Crystal & Symmetry & System & Functional & Remark & Result & experiment \\
\hline
half-Heusler MgCuSb & F-43m & - & DFT-r2SCAN & - & highest mode slope 6.0 cm-1/GPa; highest mode Gruneisen parameter 2.09; least Gruneisen parameter of modes from 50 cm-1 2.09; bulk modulus 75 GPa & - \\
CdSe$_4$Zn$_3$ & #115 & Cd-site vacancy (V$_{\mathrm{Cd}}$) & DFT-HSE06 & further charges may be stable & transition level above valence band (+2/0) 0.41 eV; transition level below conduction band (+2/0) 1.70 eV; transition level above valence band (0/-1) 0.48 eV; transition level below conduction band (0/-1) 1.63 eV; transition level above valence band (-1/-2) 0.73 eV; transition level below conduction band (-1/-2) 1.38 eV & - \\
CeIO & #129 & - & r2SCAN+rVV10 & - & formation energy -2.99 eV per atom & - \\
ScRh4In3 & Pmmm & +1.5% uniaxial strain along [010] & MS-B86bl & - & calculated band gap 0.00 eV & - \\
Ag$_2$MgSr & #62 & - & DFT-r2SCAN & - & bulk modulus 40 GPa & - \\
Pt$_2$Ta & #139 & - & PET-MAD-S 1.6 (machine-learned potential) & - & formation energy -0.78 eV per atom & - \\
B$_2$RuY & #62 & - & DFT-r2SCAN & - & field gradient Vzz (B) 0.29 ×10²¹ V/m²; field gradient's asymmetry (B) 0.94; quadrupole coupling size (B) 0.284 MHz; highest NQR line (B) 0.161 MHz & - \\
Cl$_2$HNa & #166 & - & DFT-r2SCAN & - & mean Bader charge (Na) 0.89 e; mean Bader charge (H) 0.43 e; mean Bader charge (Cl) -0.66 e & - \\
LaSb$_3$Te$_6$ & #11 & Mg incorporated on the La sublattice (Mg$_{\mathrm{La}}$), in the growth that favours it most & r2SCAN+rVV10 with HSE06 band edges & - & formation energy with Fermi level at valence band top (charge +1) 1.17 eV; formation energy with Fermi level at valence band top (charge 0) 0.94 eV; formation energy with Fermi level at valence band top (charge -1) 0.94 eV & - \\
AsIn$_2$O$_8$W & #65 & - & DFT-r2SCAN & - & formation energy -1.77 eV per atom & - \\
Ba$_4$O$_5$Zn & #44 & - & DFT-r2SCAN & - & magnetic moment 0.00 μB per atom & - \\
MgGa12 & Im-3 & neutral Ga interstitial, 26-atom cell & OFR2 & - & density of states within about 0.4 eV of the Fermi level 0.367 states/eV per atom & - \\
CoNiV & #63 & - & DFT-r2SCAN & - & Neel temperature 227 K; mean field temperature 310 K; Curie Weiss temperature -132 K; magnon bandwidth 203 meV; fastest magnon speed 45 km/s & - \\
Ca3SiO4Br2 & P-1 & (110) surface, 8.8 Å film & DFT-HSE06 & - & surface electron affinity 1.88 eV & - \\
Ca2Pb & Pnma & - & DFT-r2SCAN & - & volume 32.6 Å³ per atom & - \\
Pt$_2$RuY$_3$ & #65 & - & DFT-r2SCAN & - & plasma frequency 4.58 eV; rms Fermi velocity 5.97 ×10⁵ m/s; resistivity times mean free path 15.1 ×10⁻¹⁶ Ω m²; lowest plasma frequency 4.14 eV; highest plasma frequency 5.21 eV; resistivity times mean free path along best axis 11.0 ×10⁻¹⁶ Ω m² & - \\
BCr$_2$ & #140 & dilute S impurity & DFT-r2SCAN & it replaces B & heat of solution at saturation 2.27 eV; change of volume 5.4 Å³ per solute atom & - \\
HgMgTe$_3$Zn & #25 & - & PET-OMat-S (machine-learned potential) & - & formation energy -0.49 eV per atom & - \\
FeGeIrMn & #31 & - & DFT-HSE06 & - & calculated band gap 0.00 eV & - \\
Sc3Ga2Ge3 & I4cm & - & DFT-r2SCAN & - & states at the Fermi level per eV per atom of its element (Sc 3d) 0.56; states at the Fermi level per eV per atom of its element (Ga 4s) 0.074; states at the Fermi level per eV per atom of its element (Ga 4p) 0.22; states at the Fermi level per eV per atom of its element (Ge 4s) 0.028; states at the Fermi level per eV per atom of its element (Ge 4p) 0.37 & - \\
Ru6NiCu2Al5 & P4mm & Fe substituting for Ru (site 3 of 6), 16.7% Fe & DFT-HSE06 & - & spin polarisation near the Fermi level -32.26 %; largest spin moment on one atom 2.714 μB & - \\
AlIn$_2$N$_5$Sc$_2$ & #166 & R-3m order with 0% unlike pairs & DFT-HSE06 & - & calculated band gap 2.57 eV & - \\
Sc5Mg4Ga & P4/mmm & - & DFT-r2SCAN & - & magnetic moment 0.03 μB per atom & - \\
ordered HgS0.25Se0.25Te0.5 & C2, no. 5 & - & DFT-r2SCAN & - & volume 31.5 Å³ per atom & - \\
C$_{10}$H$_5$F$_3$N$_4$S & #2 & - & r2SCAN+rVV10 & - & electrons per atom (filled shells, S 3p) 3.8; band centre from the valence band top (filled shells, S 3p) -2.57 eV; electrons per atom (filled shells, F 2p) 5.1; band centre from the valence band top (filled shells, F 2p) -6.73 eV & - \\
BiCuP$_2$Se$_6$ & #148 & - & r2SCAN shifted to the HSE06 gap with spin–orbit coupling & - & refractive index at 589 nm (across c) 4.21; refractive index at 589 nm (along c) 3.26 & - \\
RbKF$_{6}$ & C2/m & - & DFT-r2SCAN & - & effective density of valence states at 300 K 4.5e+20 per cm³; distance to the next valence band of its spin 0.00 eV; distance to the valence top of the other spin 0.40 eV & - \\
C$_6$H$_{17}$BClN & #4 & - & r2SCAN+rVV10 & - & electrons per atom (filled shells, N 2p) 3.4; band centre from the valence band top (filled shells, N 2p) -5.50 eV; electrons per atom (filled shells, Cl 3p) 5.4; band centre from the valence band top (filled shells, Cl 3p) -1.35 eV & - \\
RuSe$_2$Y$_4$ & #63 & - & r2SCAN+rVV10 & - & calculated band gap 0.00 eV & - \\
PbZn3SSe3 & Cm & - & PET-OMat-S (machine-learned potential) & - & formation energy -0.59 eV per atom & - \\
Al$_2$Be$_3$O$_{18}$Si$_6$ beryl & - & - & DFT-r2SCAN & - & electronic permittivity 2.42; ionic permittivity 2.84; refractive index 1.56; birefringence 0.002; reflectance below the gap 0.047; electronic polarisability 26.0 Å³ per formula unit & refractive index = 1.598 (beryl, at 589 nm, single tabulated index), size of the birefringence = 0.003 (at 589 nm, optically negative, refractometer) \\
Hf$_2$N$_2$O & #1 & - & DFT-r2SCAN & - & energy above hull 2 meV/atom; cohesive energy 7.49 eV/atom; density 10.5 g/cm³; formation energy with spin-orbit coupling -2.462 eV/atom & - \\